1. Cs$_{2}$CuI$_{2}$Cl$_{4}$ (#139): r²SCAN+rVV10 ab-plane effective electron mass 1.9 mₑ, effective electron mass in the c direction 0.53 mₑ
2. BaSrGeS4 (P21/m): r²SCAN+rVV10 Pugh ratio (K/G) 2.14, longitudinal wave velocity 4.01 km s⁻¹, transverse elastic wave velocity v$_{t}$ 2.15 km s⁻¹, v$_{m}$ 2.40 km s⁻¹, Debye temperature 241 K, glass limit of κ$_{lat}$ 0.52 W m⁻¹ K⁻¹
3. ordered Sn$_{0.5}$Si$_{0.5}$O$_{2}$ (#65), -1.5% (001) biaxial strain: r2SCAN meta-GGA elastic strain energy 7.097 meV/atom, direction-averaged in-plane stress σ$_{ip}$ (positive for tension) -7.384 GPa
4. LaScSn (I4/mmm): r2SCAN meta-GGA interband ε$_{2}$ at 3 eV 10, interband ε$_{2}$ at 5 eV 9.2
5. InCu$_{4}$Sn (#216), constrained to the AgCu$_{4}$Sn lattice: r2SCAN meta-GGA ρ(300 K) 7 μΩ·cm
6. CaPd$_{4}$ (#87): r2SCAN meta-GGA (remark: metallic, and in good metals electrons carry most of the heat) Pugh ratio (K/G) 2.90, longitudinal wave velocity 4.32 km s⁻¹, transverse elastic wave velocity v$_{t}$ 2.10 km s⁻¹, v$_{m}$ 2.36 km s⁻¹, Debye temperature 275 K, glass limit of κ$_{lat}$ 0.73 W m⁻¹ K⁻¹
7. ullmannite-type PdSbSe (100), terminated by SbSe over 2 Pd: r2SCAN meta-GGA WF 4.9 eV
8. tetragonal NbP (001) covered by cubic Fe (110): r²SCAN+rVV10 work of separation per unit area 4.51 J m-2
9. LaCoHf$_{2}$N$_{4}$ (#13): r2SCAN meta-GGA net spin moment 0.0 μ_B/atom
10. V$_{5}$Se$_{4}$S$_{4}$ (#12): r2SCAN meta-GGA ⟨q$_{Bader}$⟩(V) 1.45 e, ⟨q$_{Bader}$⟩(Se) -0.80 e, ⟨q$_{Bader}$⟩(S) -1.02 e
11. PtSSe/W$_{0.5}$Mo$_{0.5}$Se$_{2}$ van der Waals heterostructure: r²SCAN+rVV10 interlayer binding energy 16.0 meV/Å^2, d$_{interlayer}$ 3.54 Å, dipole-induced potential step at the interface 0.0448 eV
12. HfZr2TiN4 (P2/m): r2SCAN meta-GGA bare intraband plasma frequency ħω_p 7.47 eV, lowest bare plasma energy over all polarisations 7.16 eV, lowest plasmon frequency 3.15 eV, transparency window width above the plasmon energy 0.00 eV, quasi-static Q$_{LSPR}$ (−ε$_{1}$/ε$_{2}$) at 633 nm 4.2, solar absorptivity of the opaque material 17 %
13. Na$_{2}$PaSb$_{2}$Se$_{6}$ (#12): r²SCAN+rVV10 atomic volume 28 Å^3/atom
14. C$_{6}$H$_{5}$NO$_{7}$PbS (#2): r²SCAN+rVV10 main component V$_{zz}$ of the EFG tensor at N -2.46 ×10²¹ V/m², electric field gradient asymmetry η at the nitrogen nucleus 0.40, absolute value of the nuclear quadrupole coupling constant of nitrogen 1.22 MHz, highest-frequency N NQR line 1.04 MHz, main component V$_{zz}$ of the EFG tensor at Pb 13.0 ×10²¹ V/m², electric field gradient asymmetry η at the lead nucleus 0.13
15. VSn$_{3}$S$_{2}$Se$_{6}$ (#10): PBEsol+DMFT theoretical band gap 0.0 eV
16. HInO$_{2}$ (#160): DFT (PBEsol) theoretical band gap 2.2 eV; vs observed: HInO2 (phase not stated): band gap = 3.7 eV
17. ZnP$_{2}$S$_{6}$ (#15), Zn self-interstitial, in the growth regime where the defect forms most readily: r²SCAN with HSE06 band edges (remark: further charges may be stable) formation energy (charge +2, Fermi level at VBM) -0.93 eV, formation energy (charge +1, Fermi level at VBM) 0.79 eV, formation energy (charge 0, Fermi level at VBM) 2.20 eV
18. orthorhombic cesium lead tribromide, +1.6% axial strain along [010] at fixed cross-section: TASK theoretical band gap 4.4 eV
19. SrZnO$_{2}$ (strontium zinc oxide) (#62), Zn self-interstitial, in the growth regime where the defect forms most readily: r²SCAN with HSE06 band edges formation energy for E$_{F}$ in the middle of the band gap 1.83 eV
20. TlCu(SeO$_{4}$)(OH) (#11): r²SCAN and HSE06 static dielectric constant 16
21. Li$_{2}$NbVTe$_{4}$ (#187): HSE06 hybrid DFT average electron effective mass 0.58 mₑ
22. GdCoSn2 (Cmmm): DFT (PBEsol) atomic volume 22 Å^3/atom
23. CdZnTe2 (Cm): r²SCAN+rVV10 and r²SCAN (remark: signs depend on the cell's orientation) piezoelectric charge constant (d$_{31}$) 0.2 pC/N, piezoelectric charge constant (d$_{32}$) -0.5 pC/N, piezoelectric charge constant (d$_{33}$) 0.2 pC/N, piezoelectric charge constant (d$_{35}$) -1.2 pC/N
24. CsNbB$_{2}$O$_{6}$ (010) (#31), terminated by O over Cs and Nb: r2SCAN meta-GGA direction-averaged surface stress (tensile positive) 0.6 N/m
25. Sr2Ca4TeSe5 (C2), +3.38% shear strain between [100] and [010]: evGW0@r²SCAN theoretical lowest direct bandgap 4.307 eV
26. Hf$_{8}$Zn$_{2}$C$_{3}$N$_{3}$ (#164): r2SCAN meta-GGA Drude plasma energy ħΩ_p 3.18 eV, root-mean-square Fermi velocity 4.28 ×10⁵ m/s, ρ$_{0λ}$ product 22.8 ×10⁻¹⁶ Ω m², ω$_{p}$,min 1.09 eV, plasma frequency along the direction where it is highest 3.82 eV, product of resistivity and electron mean free path along the most favourable axis 16.0 ×10⁻¹⁶ Ω m²
27. SrYMg$_{2}$Au$_{4}$ (#166): r2SCAN meta-GGA main component V$_{zz}$ of the EFG tensor at Sr -3.31 ×10²¹ V/m², electric field gradient asymmetry η at the strontium nucleus 0.00, absolute value of the nuclear quadrupole coupling constant of strontium 24.4 MHz, highest-frequency Sr NQR line 4.06 MHz, main component V$_{zz}$ of the EFG tensor at Y -3.74 ×10²¹ V/m², electric field gradient asymmetry η at the yttrium nucleus 0.00
28. Pd$_{3}$Te$_{4}$ (#12): r2SCAN meta-GGA (remark: metallic, and in good metals electrons carry most of the heat) electronic thermal conductivity LσT at 300 K (Wiedemann–Franz) 20 W m⁻¹ K⁻¹, Pugh ratio (K/G) 3.14, longitudinal wave velocity 3.64 km s⁻¹, transverse elastic wave velocity v$_{t}$ 1.72 km s⁻¹, v$_{m}$ 1.94 km s⁻¹, Debye temperature 201 K, glass limit of κ$_{lat}$ 0.48 W m⁻¹ K⁻¹
29. MnPO$_{4}$ (manganic phosphate) (#15), at T = 600 K: r²SCAN+U wavenumber below which vibrational modes carry 50% of the heat current 84 cm-1, wavenumber below which vibrational modes carry 90% of the heat current 313 cm-1
30. SrBi$_{2}$O$_{6}$ (#162): r2SCAN meta-GGA % change in a per 1% change in cell volume 0.14, percentage change in lattice constant c for a volume change of 1% 0.71
31. CaTiO3 (I4/m): MACE-MPA-0 (machine-learned potential) atomic volume 15 Å^3/atom; vs observed: CaTiO3 (Pnma): volume = 11.17 Å³/atom (298 K, diffraction)
32. Sc$_{2}$CoZn$_{3}$ (#166): r2SCAN meta-GGA width of the hyperbolic region 0.00 eV, mean imaginary dielectric constant ε₂ due to interband transitions at wavelengths of 800 to 2500 nm 31